Calculated properties

With DFT (r2SCAN), we obtain for FeCoPtNi [Pmmm] ((001) in-plane biaxial strain of +1%) a net magnetic moment μ of 1.49 μB per atom. When unstrained Fe0.25Co0.25Ni0.25Pt0.25 (alloy, Fm-3m) is measured, the saturation moment per atom is 1.456 μB (50 K, isothermal magnetization curve).
Calculations on Co$_{5}$Ag$_{3}$ [Pmm2] with OFR2 yield a net magnetic moment μ of 1.13 μB per atom.
Calculations on Dy$_{3}$Ni$_{6}$Si$_{2}$ [Im$\bar{3}$m] with DFT (r2SCAN) (remark: 4f moments left out) yield a net magnetic moment μ of 0.00 μB per atom.
With DFT (r2SCAN), we obtain for TaGaC [P$\bar{3}$m1] a net magnetic moment μ of 0.00 μB per atom.
With hybrid DFT (HSE06), we obtain for MnF$_{2}$ (manganese(II) fluoride) [Fd$\bar{3}$m] a net magnetic moment μ of 0.00 μB per atom.
Calculations on Ti$_{2}$CrAl$_{5}$ [P4/mmm] with DFT (r2SCAN) yield a net magnetic moment μ of 0.00 μB per atom.
Calculations on La$_{6}$In$_{2}$Al [P$\bar{6}$2m] with DFT (r2SCAN) yield a net magnetic moment μ of 0.34 μB per atom.
With DFT (r2SCAN), we obtain for TiCoAl [P$\bar{6}$2m] a net magnetic moment μ of 0.05 μB per atom.